Computed values

double perovskite Ba2ZnMoO6 (at 8 GPa) was studied in DFT-PBEsol, where its total (electronic + ionic) dielectric constant equals 28.7.
CaPd2Si2 in #139 was studied in DFT (LDA), where its average DOS within approximately ±0.2 eV of the Fermi level equals 0.527 states/eV per atom.
Within HSE06 with spin-orbit coupling, K2TlPO4 in Imm2 is found to have a VBM Rashba splitting coefficient calculated with HSE06 of 0.14 eV Å, an overall proportion of CBM spin polarization along one axis from HSE06 of 70 %, an E_g^dir − E_g (HSE06+SOC) of 0.00 eV, an overall single-axis fraction of the VBM spin texture (HSE06) of 84 % and a valence-band-edge valley splitting calculated with HSE06 of 0.000 meV.
When SiC (α (hexagonal), P63mc) at ambient pressure is measured, the density is 3.217 g/cm³. SiC in #156 (at 5 GPa) was studied in DFT-PBEsol, where its cell length a equals 3.058 Å, its lattice parameter c equals 12.51 Å, its density ρ equals 3.286 g/cm^3, its average nearest-neighbour interatomic distance equals 1.873 Å, its shortest Si nearest-neighbour distance equals 1.872 Å and its maximum distance from Si to its first-shell neighbors equals 1.881 Å.
Within r²SCAN+rVV10, ZnBeP2Se6 in #146 is found to have a formation energy from the elements of -0.34 eV/atom.
Within DFT-r2SCAN, Ti3Ni3BP2 in #189 is found to have a magnetic moment per atom of 0.00 μ_B/atom.
A two-dimensional (2D) nanosheet of SnGeBi4Te8 in #8 (2 layers) was studied in PBE+D3(BJ), where its cleavage energy E_cl equals 0.51 J/m2.
A two-dimensional (2D) nanosheet of Zr3TiSe8 in #25 (2 layers) was studied in PBE+D3(BJ), where its cleavage energy E_cl equals 0.44 J/m2.
In the lab, RuSb2 (Pnnm) shows a density of 9.063 g/cm³ (loellingite, 298 K). marcasite-type RuSb2 was studied in DFT-r2SCAN, where its density ρ equals 8.87 g/cm^3, its formation energy with respect to competing phases equals -139 meV atom⁻¹ and its cohesive energy of the solid equals 4.08 eV/atom.
Within r²SCAN+rVV10, Sr3CaMg2As4 in #8 is found to have a V/N of 27.5 Å3/atom.
YPd2As2 in #139 was studied in DFT-r2SCAN, where its V/N equals 18.5 Å3/atom.
Within HSE06, with the vacuum from r²SCAN+rVV10, the ThTeF2(101) surface in #129 is found to have a surface ionisation energy calculated with HSE06 of 6.42 eV and a HSE06 electron affinity of the most stable surface of 3.82 eV.
When Ag (Fm-3m) is measured, the volume is 16.87 Å³/atom (diffraction). Within DFT-PBEsol, 3C-Ag is found to have a V/N of 16.6 Å3/atom.
Within DFT-r2SCAN, Li3Sc3Ni2Sn3 in #156 is found to have a V/N of 17.0 Å3/atom.
NbZr2TiN4 in P4/mmm was studied in DFT-r2SCAN, where its V/N equals 11.2 Å3/atom.
PtSnO2 in R-3m was studied in DFT-PBE, where its average DOS within approximately ±0.2 eV of the Fermi level equals 0.391 states/eV per atom.
ZrNb3C4 in #221 was studied in DFT-PBEsol, where its V/N equals 11.4 Å3/atom.
orthorhombic ZnCl2 was studied in rev-vdW-DF2, where its magnetic moment per atom equals 0.00 μ_B/atom.
LiAlSi in #129 was studied in DFT-PBEsol (remark: doubtful), where its intraband plasma frequency ω_p (E ∥ c) equals 1.145 eV.
MgPtSn in #166 (wavelength: 633, thickness: 10) was studied in r²SCAN, for the best-conducting or the mean polarisation (remark: above a zero of ε1 at 2.91 eV that is too damped to count), where its lowest plasmon energy (best-conducting or mean polarization) equals 14.67 eV.
Experimentally, unstrained ZrC (Fm-3m) has a volume of 12.98 Å³/atom (298 K, diffraction). Within DFT-r2SCAN, rocksalt ZrC (-1.5% biaxial strain in the (001) plane) is found to have a V/N of 12.8 Å3/atom.
Be3Ti2N4 in P63/mmc was studied in DFT-r2SCAN, where its bulk modulus equals 252 GPa.
Within DFT-r2SCAN, CsHfIO6 in #91 is found to have a high-frequency dielectric constant of 3.73.
TiRuNiAl in P4mm was studied in DFT-PBEsol, where its ρ_0λ averaged over transport directions equals 17.12 10⁻¹⁶ Ω m², its ρλ figure of merit for basal-plane transport equals 12.07 10⁻¹⁶ Ω m², its (ρλ)_c equals 105.0 10⁻¹⁶ Ω m², its Voigt-Reuss-Hill Poisson ratio ν_VRH equals 0.290, its longitudinal sound velocity v_l (polycrystalline) equals 6.663 km s⁻¹ and its polycrystalline transverse sound velocity equals 3.622 km s⁻¹.